- CaRu$_2$Si (Pmma, no. 51): r²SCAN cell volume per atom 18.5 A^3/atom
- Al$_4$NPAs$_2$ (P$\bar{4}$2m, no. 111), (001) plane strained biaxially by -1%: PET-MAD-S 1.6 (machine-learned potential) cell volume per atom 18.2 A^3/atom
- GaAlGe$_4$As$_2$ (R3m, no. 160): r2SCAN+rVV10 cell volume per atom 22.7 A^3/atom
- SrInAgSe$_3$ (Cmcm, no. 63): MACE-MPA-0 (machine-learned potential) cell volume per atom 25.4 A^3/atom
- CaMg$_2$CdO$_4$ (Cmmm, no. 65): PBEsol cell volume per atom 11.6 A^3/atom
- RbS2AtO8 (C2/m): r²SCAN cell volume per atom 17.9 A^3/atom
- Mg$_3$PdZn$_8$ (R3m, no. 160): r²SCAN cell volume per atom 15.3 A^3/atom
- Nb3Mo3Si2 (R32): PBEsol cell volume per atom 15.2 A^3/atom
- Sn4AsSe3 (I4/mmm): r2SCAN+rVV10 cell volume per atom 25.8 A^3/atom
- MgAu$_2$SiTe$_4$ (I$\bar{4}$2m, no. 121): optB88-vdW cell volume per atom 31.7 A^3/atom
- C3BrN (P21/m): PET-OMAD-S+D3(BJ) (machine-learned potential) cell volume per atom 17.7 A^3/atom
- PdCo$_2$Pt$_5$Ni$_2$ (P2/m, no. 10), under uniaxial strain of -2% in the [100] direction: PET-OMat-S (machine-learned potential) cell volume per atom 13.7 A^3/atom
- Ca3YMn3O3(BO3)4 (Pm, No. 6): r2SCAN+U cell volume per atom 11.0 A^3/atom
- Pu$_2$O(AsO$_4$)$_2$ (C222$_1$, no. 20): r2SCAN+U cell volume per atom 16.4 A^3/atom
- Ti$_6$HfAl (P$\bar{6}$m2, no. 187): PBEsol cell volume per atom 17.2 A^3/atom
- NaLa2TaO6 (P21/c), +1.6% biaxial strain in the (100) plane: PET-OMat-S (machine-learned potential) cell volume per atom 14.6 A^3/atom
- NbSnPtTe6 (R3), -1% biaxial strain in the (0001) plane: r2SCAN+rVV10 cell volume per atom 29.0 A^3/atom
- Al$_2$ScZn (F$\bar{4}$3m, no. 216): vdW-DF3-opt2 cell volume per atom 17.1 A^3/atom
- BaCaMgAu$_2$ (I$\bar{4}$m2, no. 119): r²SCAN cell volume per atom 28.1 A^3/atom
- V$_4$Mo$_3$Ir (P4/mmm, no. 123): r²SCAN cell volume per atom 14.1 A^3/atom
- CsAgSb$_2$Cl$_8$ (P$\bar{1}$, no. 2): r2SCAN+rVV10 cell volume per atom 29.1 A^3/atom
- Ba8Bi4O3 (I4/mmm): r2SCAN+rVV10 cell volume per atom 35.0 A^3/atom
- YAl$_6$Si$_{18}$O$_2$N$_{30}$ (P1, no. 1): r²SCAN cell volume per atom 10.7 A^3/atom
- C$_{18}$H$_{12}$CrF$_6$ (P$\bar{1}$, no. 2): r2SCAN+rVV10 cell volume per atom 9.7 A^3/atom; vs experimental value: volume = 10.78 Å³/atom (293 K, diffraction)